First-principles data

1. Hf6In2N [P-3m1]: DFT (r2SCAN) abs(CQ) for In 7.02 MHz, position of the highest-frequency peak in the indium NQR spectrum 1.17 MHz, nitrogen electric field gradient (Vzz) -0.61 ×10²¹ V/m², EFG asymmetry (N) 0.00, abs(CQ) for N 0.299 MHz, position of the highest-frequency peak in the nitrogen NQR spectrum 0.224 MHz
2. CoPdPt₂O₆ [Cmmm], for T = 600 K: r2SCAN+U phononic part of the thermal conductivity 11 W/(m·K), monoisotopic lattice thermal conductivity 12 W/(m·K), κ_lat (grain size 100 nm) 7.3 W/(m·K), lattice heat diffusivity 3.4 mm²/s, heat capacity at constant volume (Cv) 3.40 MJ/(m³ K), heat-capacity-weighted mean anharmonic linewidth relative to frequency (%) 2.2
3. La2Ta2O5Se2 [I4/mmm]: DFT (r2SCAN) CIELAB lightness L* 39, a* (CIELAB colour) 0.00, b* (CIELAB color) -8, chroma C* 8
4. GeSe₂ [Pmc2₁], NM calculation: r2SCAN+rVV10 calculated density 4.81 g/cm³, cohesion energy 3.42 eV per atom; vs measured: GeSe2 (orthorhombic): density 4.345 g/cm³; GeSe2 (phase not stated): cohesive energy 3.14 eV per atom (heats of formation)
5. hexagonal Ce₃Al: BLYP lattice constant a 6.928 angstrom, lattice parameter c 5.446 angstrom; vs measured: a = 7, c = 5.42 Å (polycrystal, X-ray diffraction)
6. La₃MgAl₈ [R3m]: DFT (r2SCAN) unscreened Drude plasma frequency ħω_p 2.65 eV, lowest bare plasma energy over all polarisations 2.54 eV, lowest plasmon energy 13.27 eV, −ε1/ε2 at 633 nm 0.32, fraction of incident sunlight absorbed by an opaque specimen 32 %, fraction of daylight transmitted by a 10-nm-thick film 15 %
7. Mg₄TiN₄ [P1̄], substitutional thulium impurity at the magnesium site, 2i site at (0.25, 0.74, 0.5), under the growth conditions most favorable for the defect: r2SCAN with HSE06 band edges (remark: further charges may be stable) defect formation energy of the +1 charge state for EF at the valence band edge -1.47 eV, defect formation energy of the 0 charge state for EF at the valence band edge 1.19 eV
8. CaF₂ (110) [Fm3̄m] covered by SrTiO₃ (110) [Pm3̄m]: r2SCAN+rVV10 interfacial work of separation 0.938 J m⁻², shortest film–substrate distance 2.25 angstrom, dipole-induced potential shift at the interface 1.68 eV
9. Mg₃Cu₂Tl [P4/mmm]: PET-OMAD-S (machine-learned potential) lowest Γ-point phonon frequency excluding acoustic modes (imaginary reported as negative) 48.98 cm-1
10. La₃Rh₇Pd₂ [R3̄m]: DFT (r2SCAN) La 5d partial density of states at the Fermi level per eV per La atom 0.27, La 4f partial density of states at the Fermi level per eV per La atom 0.052, Rh 4d partial density of states at the Fermi level per eV per Rh atom 0.94, Pd 4d partial density of states at the Fermi level per eV per Pd atom 0.45
11. LiZnPSe₄ [I4̄]: rSCAN formation energy -0.61 eV per atom
12. VPd₂Au [I4/mmm]: DFT (r2SCAN) shear modulus of elasticity 73 GPa, elastic modulus (E) 191 GPa